How well do first-principles methods describe EuHg2 (P6/mmm)?

### Volume
| source | value | notes |
|---|---|---|
| GGA-PBEsol | 24.86 Å³/atom | calculated |
| MACE-MPA-0 (machine-learned potential) | 27.99 Å³/atom | calculated |
| r²SCAN | 26.56 Å³/atom | calculated |
| lab | 26.42 Å³/atom | diffraction |

### Lattice constant a
| source | value | notes |
|---|---|---|
| GGA-PBEsol | 4.968 Å | calculated |
| lab | 4.97 Å | AlB2 type |